Calculated properties

compound	space group	method	result	observed
BaMn2As2	I4/mmm	PBE+D3	Mn spin moment 3.23 μB	ordered moment 3.88 μB (tetragonal ThCr2Si2-type, for Mn, 10 K, neutron powder diffraction)
α-manganese(II) molybdate	C2/m	MS2	Mn spin moment 4.02 μB	-
spinel manganese thiochromite	-	BEEF-vdW	Mn spin moment 4.05 μB; Cr spin moment 2.79 μB	ordered moment 4.7 μB (powder, for Mn, 4.2 K, neutron diffraction), ordered moment 3 μB (powder, for Cr, 4.2 K, neutron diffraction)
MnGeO3	Pbca	optB88-vdW	Mn spin moment 4.03 μB	ordered moment 4.04 μB (orthopyroxene (enstatite type), for Mn, 4.2 K, second Mn sublattice, neutron diffraction)